First-principles data

1. Ni3TiTe4 (P-43m): DFT-r2SCAN net spin moment 0.00 μB/atom
2. cobalt metal (Co) (P6/mmm): MEAM (force field) cell volume per atom 11.2 A^3/atom [measured: Co (Fm-3m): volume = 11.13 Å³/atom (291 K, diffraction)]
3. KAu(IO3)4 (C2), F_O, Wyckoff 4c, x = 0.03, y = 0.43, z = 0.2, at equilibrium with the competing phases the host would decompose into: r2SCAN with HSE06 band edges (remark: further charges may be stable) E_form (EF at midgap) 0.35 eV
4. Mn5Al (P4/mmm): DFT-PBEsol bulk modulus 220 GPa
5. Cd4Te3Se (P-43m), v_Cd: r2SCAN+rVV10 with HSE06 band edges E(2+/0) - E_VBM 0.15 eV, E_CBM - E(2+/0) 1.29 eV, E(1−/2−) - E_VBM 0.69 eV, E_CBM - E(1−/2−) 0.76 eV
6. K2ZnSb(SH)S3 (P-1), p-type carriers: r2SCAN + spin-orbit coupling peak thermoelectric power factor per relaxation time at 300 K 11 ×10¹⁰ W/(m K² s), peak thermoelectric power factor per relaxation time at 600 K 14 ×10¹⁰ W/(m K² s), peak thermoelectric power factor per relaxation time at 900 K 17 ×10¹⁰ W/(m K² s)
7. amorphous GeSbTe (atomic ratio Ge:Sb:Te = 25:20:55): r2SCAN+rVV10 (remark: a learned potential made the glass) mass density ρm 5.63 g/cm³
8. Pt2Cu3Zn6 (P1): DFT-r2SCAN density of states at the Fermi energy 0.25 per eV per atom
9. C16H11Cl3O5 (P-1): r2SCAN+rVV10 shifted to the HSE06 gap computed absorption onset energy minus bandgap 0.17 eV, direct absorption onset at α = 10 μm⁻¹ 2.38 eV, linear absorption coefficient (direct transitions, 589 nm) 0.00 per μm, photovoltaic efficiency limit of a 0.5 μm film from direct optical transitions 13.6 %
10. Sr7Hf(BO3)6 (R-3), La_Sr, 3a position (0, 0, 0), optimal growth conditions for forming this defect: r2SCAN with HSE06 band edges (remark: further charges may be stable) charge-state +1 formation energy (EF at the VB maximum) -3.55 eV
11. Sr3LaMn4O10 (Pm): r2SCAN+U charge-current spin polarization Pj 13 %
12. InZrNCl (P-3m1): DFT-r2SCAN computed VBM–CBM gap 0.00 eV
13. TiMo5Si2 (P-4m2): DFT-r2SCAN G 139 GPa, modulus of elasticity 350 GPa, ν 0.26, crystallographic density Dx 8.32 g/cm³, bulk modulus 245 GPa, A^U 0.11
14. Ca2Fe2O5 (Pnma): r2SCAN+U energy separation to the next valence band of the same spin 0.00 eV
15. AgFe(SeO4)2 (C2/m): r2SCAN+U minimum selenium–oxygen bond distance d_min 1.61 Å, minimum iron–oxygen bond distance d_min 1.97 Å, minimum silver–oxygen bond distance d_min 2.40 Å
16. Zn2SnSiN4 (I-4): DFT-r2SCAN 3d-projected electron count per Zn site in the occupied bands 10, occupied Zn 3d band centre relative to the VBM -5.20 eV, 5s-projected electron count per Sn site in the occupied bands 1.0, occupied Sn 5s band centre relative to the VBM -8.54 eV, 5p-projected electron count per Sn site in the occupied bands 1.3, occupied Sn 5p band centre relative to the VBM -3.94 eV
17. RbBa2MnCl8 (P-1): r2SCAN+U+rVV10 net spin moment 0.33 μB/atom
18. SrV2O5 (Pmmn), (010) face, O-terminated, with V, O and SrO beneath, from the bulk band edges: r2SCAN+U CBM depth below vacuum 3.56 eV
19. La4Te2S3 (Cmce): r2SCAN+rVV10 5d-projected electron count per La site in the occupied bands 2.0, 4f-projected electron count per La site in the occupied bands 0.2, mean energy of the filled lanthanum 4f states measured from the Fermi level -2.84 eV, 5s-projected electron count per Te site in the occupied bands 1.7, mean energy of the filled tellurium 5s states measured from the Fermi level -11.80 eV, 5p-projected electron count per Te site in the occupied bands 4.4
20. ZrPdAgSn (F-43m): DFT-HSE06 DOS near EF (about ±0.2 eV) 0.310 states/eV per atom, average vF 7.558 10⁵ m/s, G_VRH 23.86 GPa, VRH Young's modulus 67.54 GPa, C11 137.3 GPa, C12 131.2 GPa
21. BaSbAsO6 (P312): DFT-r2SCAN one-dimensional r.m.s. amplitude of vibration of barium atoms at 298 K 0.092 Å, one-dimensional r.m.s. amplitude of vibration of antimony atoms at 298 K 0.068 Å, one-dimensional r.m.s. amplitude of vibration of arsenic atoms at 298 K 0.069 Å, one-dimensional r.m.s. amplitude of vibration of oxygen atoms at 298 K 0.088 Å
22. hafnium silicon selenide (HfSiSe) (P4/nmm): HSE06 + spin-orbit coupling intrinsic Seebeck coefficient at 600 K with DOS scattering 9 μV/K, intrinsic Seebeck coefficient at 900 K with DOS scattering 14 μV/K
23. La5Ti4OsO18 (R3): r2SCAN+U site magnetic moment (max.) 1.24 μ_B, saturation magnetisation μ_0M_s 0.00 T, energy gain of the FM state over the most stable alternative spin configuration -58.4 meV per magnetic atom
24. CsCuBrCl (Cmcm): r2SCAN+rVV10 EFG Vzz (Cs) 4.75 ×10²¹ V/m², quadrupole asymmetry parameter for cesium 0.01, magnitude of the Cs quadrupole coupling constant 0.394 MHz, frequency of the uppermost Cs NQR line 0.084 MHz, EFG Vzz (Cu) -0.99 ×10²¹ V/m², quadrupole asymmetry parameter for copper 0.02
25. indium(I) tetrafluoroborate (InBF4) (Pmn21), p-type carriers: HSE06 + spin-orbit coupling S (300 K, doping 1e+18 cm⁻³) 761 μV/K, S (300 K, doping 1e+19 cm⁻³) 563 μV/K, S (300 K, doping 1e+20 cm⁻³) 364 μV/K, S (300 K, doping 1e+21 cm⁻³) 169 μV/K
26. K2Cr3Hf4Si3O24 (C2): DFT-HSE06 computed VBM–CBM gap 2.87 eV
27. bismuth(V) fluoride (BiF5) (I4/m), Zr_Bi: DFT-HSE06 E(1+/0) - E_VBM 1.28 eV, E_CBM - E(1+/0) 2.83 eV, E(0/1−) - E_VBM 2.74 eV, E_CBM - E(0/1−) 1.37 eV
28. Ta2Nb2V3C7 (R-3m), Pb_V (site 2 of 2), 11.1% Pb-doped: BEEF-vdW DOS near EF (about ±0.4 eV) 0.462 states/eV per atom
29. Y6ZnGeN8 (P-42m): LC-ωPBE computed maximum gap around the Fermi energy 6.451 eV, computed HOMO-LUMO energy gap ΔEHL 6.451 eV
30. Tl4GeS4 (Cc): r2SCAN + spin-orbit coupling 900 K conductivity-to-relaxation-time ratio (undoped) 0.00018 ×10¹⁸ per Ω m s
31. ZnGa8Al2 (C2/m): DFT-r2SCAN EFG Vzz (Zn) 1.33 ×10²¹ V/m², quadrupole asymmetry parameter for zinc 0.99, magnitude of the Zn quadrupole coupling constant 3.91 MHz, frequency of the uppermost Zn NQR line 1.04 MHz, EFG Vzz (Al) -0.48 ×10²¹ V/m², quadrupole asymmetry parameter for aluminum 0.67
32. IrPtGe2 (Pmc21): DFT-r2SCAN DOS(EF) (with SOC) 0.15 per eV per atom